Q: What does r2SCAN+rVV10 give for Al₈Cr (001) (I4/mmm) (thickness t = 7.8 Å)?
A: The vacuum work function is 4.5 eV.

Q: What does DFT (PBEsol) give for TiYO₃ (R3c)?
A: The N(E) within ~0.4 eV of E_F is 0.414 states/eV per atom, the spin polarisation of the electronic states near the Fermi level is 62.03 %, the Hill-averaged shear modulus G_H is 68.85 GPa, the polycrystalline Young's modulus (Hill) is 181.4 GPa, the ω_max(Γ) of the simulation cell is 543.7 1/cm and the highest spin moment of any atom is 0.656 Bohr magnetons.
Experimentally, TiYO3 (Pnma) has an ordered moment of 0.753 μB (for Ti, 2 K, neutron powder diffraction).

Q: What does DFT (r2SCAN) give for ZrCrPt14 (P4/mmm)?
A: The volume per atom is 15 Å³ per atom.

Task: estimate the DFT (PBEsol) result for Al₂Ga₃As₅ (Imm2).
Answer: lowest optical phonon frequency at Γ (imaginary shown as negative) 63.52 1/cm, mean κ_lat (T = 300 K) 28.23 W/m-K and average lattice thermal conductivity of the isotopically pure crystal at 300 K 28.52 W/m-K

Task: estimate the DFT (r2SCAN) result for Ag₄MgLa₃ (P4/mmm).
Answer: mean Bader basin volume V_Bader of Mg 9.4 Å3, mean Bader basin volume V_Bader of La 24.1 Å3 and mean Bader basin volume V_Bader of Ag 30.6 Å3

Q: What does hybrid DFT (HSE06) give for Nb₂Bi₂SrO₉ (I4/mmm)?
A: The calculated bandgap is 2.9 eV.
In experiments on Nb2Bi2SrO9 (Cmc21), the band gap is 3.43 eV (powder, UV-visible absorption edge).

Task: estimate the DFT (r2SCAN) result for La₂SrS₂F₄ (I4/mmm) (for T = 300 K).
Answer: lattice contribution to the thermal conductivity along a within one grain of size 100 nm 3.1 W/m-K, κ_L ∥ b (within one 100 nm grain) 3.1 W/m-K and lattice thermal conductivity along the c axis within a single 100 nm grain 2.3 W/m-K

Q: What does DFT (r2SCAN) give for Nb₃C (Pmmn)?
A: The shear modulus G is 91 GPa and the Young's modulus E is 238 GPa.

Task: estimate the r2SCAN+rVV10 result for Ba₂TeCl₂ (P3̄m1).
Answer: V_zz(Ba) 0.91 ×10²¹ V/m², η of the EFG at Ba 0.00, Ba quadrupolar coupling magnitude 5.19 MHz, highest Ba NQR frequency 2.60 MHz, V_zz(Te) -0.93 ×10²¹ V/m² and η of the EFG at Te 0.00

Q: What does r2SCAN+rVV10 give for a rhombohedral InSe(0001)/zircon-type TaBO₄(110) junction?
A: The ideal work of separation is 0.21 J m-2, the shortest interatomic distance across the interface is 3.20 Å and the interface dipole potential is 0.12 eV.

Q: What does derived from HSE06, and from the study of self-trapping (r2SCAN, with the carrier's self-interaction removed), with any spin-orbit correction give for TiHf₂O₆ (P2₁/c)?
A: The calculated E_g (incl. any SOC shift) − small electron polaron level depth is 3.71 eV.

Task: estimate the hybrid DFT (HSE06) result for V₂MgO₅ (Cmcm).
Answer: highest spin moment of any atom 1.030 Bohr magnetons

Q: What does r2SCANh give for hexagonal LaBr₃ (P6₃/m)?
A: The calculated minimum direct energy gap is 4.56 eV.
In the lab, LaBr3 (P63/m) shows a band gap of 5.9 eV.

Task: estimate the r2SCAN+rVV10 shifted to the HSE06 gap result for PdCa₂Cl₈ (C2/m).
Answer: static index of refraction (electronic only) 2.12, optical permittivity ε_opt 4.48, index of refraction at 589 nm 2.54, optical birefringence (λ → ∞) 0.194, refractive-index anisotropy at 589 nm 0.631 and E_onset (direct absorption, α = 1/μm) 2.22 eV

Task: estimate the DFT (r2SCAN) result for Mo₂InKO₈ (Pnma) (remark: elastically unstable).
Answer: mass per unit volume 4.11 g cm⁻³

Q: What does r2SCAN + spin-orbit coupling give for SrAgAs (P63/mmc) (remark: The undoped crystal's own electrons and holes change the coefficient by 10 μV/K or more up to 10¹⁸ per cm³ at 300 K, up to 10¹⁹ at 600 K and up to 10¹⁹ at 900 K, and the second set's often at heavier doping and lower temperature too. Those values, of which some even have their sign reversed, hang on the gap, and on giving electrons and holes the same relaxation time. r2SCAN usually makes a gap too narrow. HSE06 gives these bands a gap of 0.32 eV)?
A: The S_undoped(300 K) is -117 uV/K, the S_undoped(600 K) is -74 uV/K and the S_undoped(900 K) is -41 uV/K.

Task: estimate the DFT (r2SCAN) result for InZrIr₂ (Pmmm).
Answer: V_zz(Zr) -4.73 ×10²¹ V/m², η of the EFG at Zr 0.24, Zr quadrupolar coupling magnitude 20.1 MHz, highest Zr NQR frequency 5.97 MHz and η of the EFG at In 1

Task: estimate the revM11 result for Zn₂Mg₂SSe₃ (Cm).
Answer: calculated bandgap 7.6 eV

Task: estimate the hybrid DFT (HSE06) result for UCI (C2/m).
Answer: calculated minimum direct energy gap 0.39 eV

Q: What does DFT (r2SCAN) give for NiCu3Au4 (Pmmm)?
A: The PDOS(E_F) of nickel 3d orbitals per eV per atom of Ni is 1.05, the PDOS(E_F) of copper 3d orbitals per eV per atom of Cu is 0.11 and the PDOS(E_F) of gold 5d orbitals per eV per atom of Au is 0.10.

Q: What does DFT (r2SCAN) give for TiZrCaSrO₆ (F4̄3m)?
A: The number of electrons in occupied 4d states per Zr atom is 1.9, the band center ε_4d − E_VBM of occupied Zr states is -3.28 eV, the number of electrons in occupied 3d states per Ti atom is 1.9, the band center ε_3d − E_VBM of occupied Ti states is -3.32 eV, the number of electrons in occupied 2p states per O atom is 5.1 and the band center ε_2p − E_VBM of occupied O states is -2.14 eV.

Q: What does r2SCAN+U give for CoCu₂LaBa₂O₇ (Pmmm)?
A: The V_zz(Ba) is -7.91 ×10²¹ V/m², the η of the EFG at Ba is 0.48, the Ba quadrupolar coupling magnitude is 45.1 MHz, the highest Ba NQR frequency is 23.4 MHz, the V_zz(La) is -11.7 ×10²¹ V/m² and the η of the EFG at La is 0.23.

Q: What does Meep, on r2SCAN give for ZnNi₂Nb (Fm3̄m) (gap: HSE06, wavelength: 365, period: 100, width: 30, height: 150)?
A: The 365 nm extinction ratio as a wire-grid polarizer is 43.5 dB and the WGP transmittance at 365 nm is 63 %.

Task: estimate the DFT (r2SCAN) result for Pt2Cu9Au (P4/mmm).
Answer: Im ε_inter at ħω = 3 eV 9.4 and Im ε_inter at ħω = 5 eV 4.9